Computed values

With LDA, we obtain for Ge5Si3 (R3m, No. 160) a calculated bandgap energy of 0.2 eV.
Calculations on Y2PtTl (P4/mmm) with r²SCAN yield a calculated bandgap energy of 0.0 eV.
Calculations on BaPdS2 (Cmcm) with HSE06 yield a calculated bandgap energy of 1.2 eV.
Calculations on TaGaBa2O6 (P4/mmm, No. 123) (-1.2% biaxial strain parallel to (100)) with PBEsol (remark: doubtful) yield a calculated bandgap energy of 1.2 eV.
Calculations on Ti3Mn3MgCuO12 (P1, No. 1) with r²SCAN yield a calculated bandgap energy of 0.0 eV.
Calculations on TiRhRuTa (P4mm, No. 99) with WC yield a calculated bandgap energy of 0.0 eV.
With GW (G₀W₀@PBE), we obtain for BN (Fmm2, No. 42) a calculated bandgap energy of 5.0 eV. As measured, BN (phase not stated) has a band gap of 6.4 eV (300 K, indirect).
Calculations on MgCs2Se2 (Ibam, No. 72) with HSEsol yield a calculated bandgap energy of 3.2 eV.
Calculations on RuAgCu2 (P3m1) with PBEsol yield a calculated bandgap energy of 0.0 eV.
Calculations on Sr2Li3I7 (C2/m, No. 12) with HSE06 yield a calculated bandgap energy of 4.3 eV.
Calculations on AlI2Br (Cmc2_1, No. 36) with HSE06 yield a calculated bandgap energy of 4.1 eV.
Calculations on TaAgO3 (R-3c, No. 167) with HSE06 yield a calculated bandgap energy of 3.4 eV.
With r²SCAN+rVV10, we obtain for CdYRbTe3 (Cmcm, No. 63) a calculated bandgap energy of 1.8 eV.
Calculations on VNdO4 (I4_1/amd, No. 141) with HSE06 (remark: 4f levels left out) yield a calculated bandgap energy of 4.5 eV. When it is measured, the band gap is 3.72 eV (optical absorption).
Calculations on InTi2B (P6_3/mmc, No. 194) with PW91 yield a calculated bandgap energy of 0.0 eV.
With HSE06, we obtain for zinc-blende AlP (F-43m) (+1.2% shear strain between [110] and [001]) a calculated bandgap energy of 2.2 eV. As measured, unstrained AlP (F-43m) has a band gap of 2.42 eV (298 K).
With HSE06, we obtain for SnHg2F4 (I4/m, No. 87) a calculated bandgap energy of 2.0 eV.
With r²SCAN+rVV10, we obtain for CsCuF4 (P4/mmm) (no spin) a calculated bandgap energy of 0.0 eV.
Calculations on BeGeF4 (P2_1/m, No. 11) with HSE06+D3 yield a calculated bandgap energy of 6.6 eV.
With HSE06, we obtain for 3R-ZrCl2 (R3m, No. 160) a calculated bandgap energy of 1.4 eV.
Calculations on Al2GaP3 (P3m1, No. 156) with HSE06@PBE yield a calculated bandgap energy of 2.3 eV.
With PBEsol, we obtain for InSc4N5 (R-3m, No. 166) (+3% biaxial strain parallel to (0001)) a calculated bandgap energy of 0.4 eV.
Calculations on ErCsSiS4 (P2_12_12_1, No. 19) with HSE06 (remark: 4f levels left out) yield a calculated bandgap energy of 4.0 eV.
With r²SCAN+rVV10, we obtain for CdAg2TeI2 (Imm2, No. 44) a calculated bandgap energy of 1.5 eV.